First-principles data

## Ti3Ta2AlC2 (P3m1)
PBEsol+DMFT results
electronic specific heat coefficient Cel/T: 13.912 mJ/(mol K²)

## tetragonal Mo2B (I4/mcm), -0.5% uniaxial strain along [001]
PBEsol+DMFT results
electronic specific heat coefficient Cel/T: 5.610 mJ/(mol K²)
experiment: unstrained Mo2B (I4/mcm): Sommerfeld coefficient = 8.52 mJ/(mol K²)

## Al3PtWTi (Amm2), -2% axial strain in the [010] direction
PBEsol+DMFT results
electronic specific heat coefficient Cel/T: 3.606 mJ/(mol K²)

## V2NbC (Cmcm)
PBEsol+DMFT results
electronic specific heat coefficient Cel/T: 5.580 mJ/(mol K²)

## NbAsP (P4/nmm), keeping the HfAsP lattice
PBEsol+DMFT results
electronic specific heat coefficient Cel/T: 3.471 mJ/(mol K²)

## Ir6TiHf3 (Amm2)
PBEsol+DMFT results
electronic specific heat coefficient Cel/T: 17.47 mJ/(mol K²)

## TiNbCN (P21/m)
PBEsol+DMFT results
electronic specific heat coefficient Cel/T: 3.348 mJ/(mol K²)

## Co4Ir (I4/m)
PBEsol+DMFT results
electronic specific heat coefficient Cel/T: 53.85 mJ/(mol K²)

## MoV2O6 (P-31m)
PBEsol+DMFT results
electronic specific heat coefficient Cel/T: 83.934 mJ/(mol K²)

## NbZr3CN3 (Amm2)
PBEsol+DMFT results
electronic specific heat coefficient Cel/T: 6.176 mJ/(mol K²)

## MnTiAs (P-62m)
PBEsol+DMFT results
electronic specific heat coefficient Cel/T: 15.264 mJ/(mol K²)

## Mn3Ta2Si (R-3m)
PBEsol+DMFT results
electronic specific heat coefficient Cel/T: 51.564 mJ/(mol K²)

## Ni8V (I4/mmm), (100) slab, d_slab = 11.1 Å
PBEsol+DMFT results
electronic specific heat coefficient Cel/T: 69.597 mJ/(mol K²)

## RhRuLa (Imma)
PBEsol+DMFT results
electronic specific heat coefficient Cel/T: 6.183 mJ/(mol K²)

## NbHf2Zr3N6 (P3m1)
PBEsol+DMFT results
electronic specific heat coefficient Cel/T: 11.12 mJ/(mol K²)

## Zn2PdY3 (P4/mmm)
PBEsol+DMFT results
electronic specific heat coefficient Cel/T: 9.420 mJ/(mol K²)

## CrMnGe (P63/mmc)
PBEsol+DMFT results
electronic specific heat coefficient Cel/T: 18.789 mJ/(mol K²)

## RhMo3 (Pm-3n)
PBEsol+DMFT results
electronic specific heat coefficient Cel/T: 15.068 mJ/(mol K²)

## AuPdO2 (C2/m)
PBEsol+DMFT results
electronic specific heat coefficient Cel/T: 4.016 mJ/(mol K²)

## Fe4TiMg (F-43m), +0.5% axial strain in the [111] direction
PBEsol+DMFT results
electronic specific heat coefficient Cel/T: 66.24 mJ/(mol K²)

## Hf2MoPd (Fm-3m), (110) surface, 6.9 Å film
PBEsol+DMFT results
electronic specific heat coefficient Cel/T: 9.844 mJ/(mol K²)

## NiSi (Pmmn), +1.12% shear strain between [001] and [010]
PBEsol+DMFT results
electronic specific heat coefficient Cel/T: 1.356 mJ/(mol K²)
experiment: unstrained NiSi (Pnma): Sommerfeld coefficient = 1.73 mJ/(mol K²)

## ZnTi2O (Cmcm), (001) slab, d_slab = 6.2 Å
PBEsol+DMFT results
electronic specific heat coefficient Cel/T: 9.948 mJ/(mol K²)

## Sn2Nb (I4/mmm), (100) slab, d_slab = 3.6 Å
PBEsol+DMFT results
electronic specific heat coefficient Cel/T: 17.040 mJ/(mol K²)

## Ti6CN5 (R32)
PBEsol+DMFT results
electronic specific heat coefficient Cel/T: 41.72 mJ/(mol K²)

## Ni3Pt4Co2 (C2/m)
PBEsol+DMFT results
electronic specific heat coefficient Cel/T: 162.09 mJ/(mol K²)

## NbTa3Hf4N4 (I4mm)
PBEsol+DMFT results
electronic specific heat coefficient Cel/T: 14.35 mJ/(mol K²)

## Co3PtNi2 (P2/m)
PBEsol+DMFT results
electronic specific heat coefficient Cel/T: 135.00 mJ/(mol K²)

## Al2Ni2Co, (001)-oriented film, thickness: approx. 7 Å, indexing: ordered cell, substitution: Ag for outermost Ni
PBEsol+DMFT results
electronic specific heat coefficient Cel/T: 11.230 mJ/(mol K²)

## AlCrTaC (P-6m2), (11-20) slab, d_slab = 4.5 Å
PBEsol+DMFT results
electronic specific heat coefficient Cel/T: 7.664 mJ/(mol K²)

## Co11Si5 (Pm-3m)
PBEsol+DMFT results
electronic specific heat coefficient Cel/T: 289.9 mJ/(mol K²)

## CoFeHf2 (P4/mmm)
PBEsol+DMFT results
electronic specific heat coefficient Cel/T: 13.736 mJ/(mol K²)